Computed values

* Ga2Al2GeO8 (#12), calculated at 600 K: r2SCAN a-axis lattice thermal conductivity of a single 100 nm grain 3.7 W/(m·K), single-grain lattice thermal conductivity κl (b axis, 100 nm grain) 12 W/(m·K), c-axis lattice thermal conductivity of a single 100 nm grain 4.8 W/(m·K)
* hexagonal ZrO (P-62m): r2SCAN with spin–orbit coupling (remark: The undoped crystal's own electrons and holes change the coefficient by 10 μV/K or more up to 10²⁰ per cm³ at 300 K, up to 10²¹ at 600 K and up to 10²¹ at 900 K, and the second set's often at heavier doping and lower temperature too. Those values hang on the overlap, and on giving electrons and holes the same relaxation time. r2SCAN can close a real gap. HSE06 gives these bands no gap) S (undoped, τ ∝ 1/DOS, 300 K) -77 μV K⁻¹, S (undoped, τ ∝ 1/DOS, 600 K) -75 μV K⁻¹, S (undoped, τ ∝ 1/DOS, 900 K) -60 μV K⁻¹
* AcVAsO6 (P312): r2SCAN+U average partial charge on actinium by Bader partitioning 2.44 e, average partial charge on vanadium by Bader partitioning 2.22 e, average partial charge on arsenic by Bader partitioning 2.87 e, average partial charge on oxygen by Bader partitioning -1.25 e
* CeCoAl (C2/m): r2SCAN ratio of absorption cross-section to particle volume for a small sphere suspended in water at wavelengths of 400 to 700 nm 13 μm²/μm³, ratio of absorption cross-section to particle volume for a small sphere suspended in water at wavelengths of 700 to 1350 nm 4.7 μm²/μm³
* pseudobrookite-type Sc2TiO5: r2SCAN+U computed energy gap 3.7 eV
* MgAu2 (Cmcm): r2SCAN average Bader volume of Mg 5.6 Å3, average Bader volume of Au 23.4 Å3
* NdPaC2 (#166): HSE06 formation energy per atom -0.4 eV atom⁻¹
* orthorhombic germanium disulfide: HSEsol (remark: it relaxed far from the starting structure) formation energy per atom -0.4 eV atom⁻¹ [measured: GeS2 (P21/c): formation enthalpy -125 kJ/mol (at 298 K, by fluorine bomb calorimetry)]
* Ca2Mg3Au (#166): SevenNet-l3i5 (machine-learned potential) polycrystalline shear modulus in the Voigt-Reuss-Hill approximation 13.31 GPa, Young's modulus (Voigt–Reuss–Hill average) 35.63 GPa, elastic stiffness c11 54.16 GPa, elastic stiffness c12 30.28 GPa, elastic stiffness c13 25.36 GPa, elastic stiffness c33 60.47 GPa
* EuPd(IO3)4 (#1): r2SCAN volume 16 Å³ per atom
* In5GaAs2Sb4 (#5): r2SCAN+D3(BJ)-ATM+SOC volume 31 Å³ per atom
* K2HgSiSe4 (#121): LDA volume 25 Å³ per atom
* KCeSiS4 (P21): r2SCAN+rVV10 computed energy gap 0.9 eV [measured: band gap 2.68 eV (powder, diffuse reflectance)]
* a-TaYO4/gallium nitride insulator-semiconductor interface: r2SCAN with hybrid band edges (remark: a learned potential made the glass) valence band discontinuity (barrier for holes) 1.154 eV
* lithium triflate (#14): r2SCAN+rVV10 E_hull 135 meV/atom, cohesion energy 4.40 eV atom⁻¹, mass per unit volume 2.24 g cm⁻³
* YCuOSe (P4/nmm), at 5 GPa: HSE06 (remark: without LO-TO splitting) highest Γ-point phonon frequency 551 cm⁻¹
* Ta2V11 (R-3m): r2SCAN magnetic moment per atom 0.0 μB/atom
* MoNiIr2 (#59): r2SCAN abs(CQ) for Ni 10.5 MHz, maximum nickel nuclear quadrupole resonance (NQR) frequency 5.83 MHz
* Ba4YRu3O12 (#8): r2SCAN CBM effective mass 8.10 m0
* AgVTeO6 (#163), positive charge carriers (holes): r2SCAN with spin–orbit coupling (remark: The undoped crystal's own electrons and holes change the coefficient by 10 μV/K or more up to 10¹⁹ per cm³ at 300 K, up to 10²⁰ at 600 K and up to 10²¹ at 900 K, and the second set's often at heavier doping and lower temperature too. Those values, of which some even have their sign reversed, hang on the gap, and on giving electrons and holes the same relaxation time. r2SCAN usually makes a gap too narrow. HSE06 gives these bands a gap of 1.08 eV) maximum PF/τ at 300 K 13 ×10¹⁰ W/(m K² s), maximum PF/τ at 600 K 22 ×10¹⁰ W/(m K² s), maximum PF/τ at 900 K 17 ×10¹⁰ W/(m K² s)
* Fr2NaCdF6 (#225): r2SCAN EFG Vzz (Fr) 0.00 ×10²¹ V/m², EFG Vzz (Na) 0.00 ×10²¹ V/m², EFG Vzz (Cd) 0.00 ×10²¹ V/m², EFG Vzz (F) 13.3 ×10²¹ V/m², fluorine electric field gradient (EFG) asymmetry parameter 0.00
* ZrAl4C4 (#164): r2SCAN 1D u_rms(Zr) at 298 K 0.053 angstrom, 1D u_rms(Al) at 298 K 0.063 angstrom, 1D u_rms(C) at 298 K 0.062 angstrom
* Pb2PaMoO6 (#12): HSE06 computed minimum direct band gap 1.09 eV
* La2C2Te (#15): r2SCAN volume 24 Å³ per atom
* anti-NiAs-type rhodium monoboride, (0001) face, terminated by half a plane of Rh, with B beneath: r2SCAN surface energy 2.6 J m⁻²
* BaInAlTe4 (#125): r2SCAN+rVV10 stiffness coefficient c11 38.7 GPa, stiffness coefficient c12 15.3 GPa, stiffness coefficient c13 13.9 GPa, stiffness coefficient c33 58.4 GPa, stiffness coefficient c44 12.5 GPa, stiffness coefficient c66 13.8 GPa
* NdSCl (#129): r2SCAN elastic stiffness c11 82.18 GPa, elastic stiffness c12 80.53 GPa, elastic stiffness c13 46.21 GPa, elastic stiffness c33 -0.51 GPa, elastic stiffness c44 33.81 GPa, maximum site-projected spin moment 2.809 Bohr magnetons
* melt-quenched amorphous Ge–Te–Se (47 at.% Ge, 22 at.% Te and 31 at.% Se): r2SCAN+rVV10 (remark: a learned potential made the glass; this method failed its lab check; its conductivities tend to be low) harmonic (Allen-Feldman) thermal conductivity at 600 K 0.182 W/(m·K)
* YTiN2 (#166): r2SCAN stiffness coefficient c11 401 GPa, stiffness coefficient c12 115 GPa, stiffness coefficient c13 127 GPa, stiffness coefficient c33 458 GPa, stiffness coefficient c44 171 GPa, stiffness coefficient c14 0.2 GPa
* V4CuAlC2 (#187): r2SCAN imaginary dielectric function ε2 (interband only) at 3 eV 13, imaginary dielectric function ε2 (interband only) at 5 eV 14
* Nb5B6 (#65), under uniaxial strain of +1.5% in the [010] direction, other dimensions fixed: CHGNet 0.3.0 (machine-learned potential) elastic strain energy 2.631 meV/atom, longitudinal stress in uniaxial tension (+) or compression (−) 4.620 GPa
* Sc2MgO (#160): r2SCAN EFG Vzz (Mg) -1.82 ×10²¹ V/m², magnesium electric field gradient (EFG) asymmetry parameter 0.00, abs(CQ) for Mg 8.76 MHz, maximum magnesium nuclear quadrupole resonance (NQR) frequency 2.63 MHz, EFG Vzz (O) -1.10 ×10²¹ V/m², oxygen electric field gradient (EFG) asymmetry parameter 0.00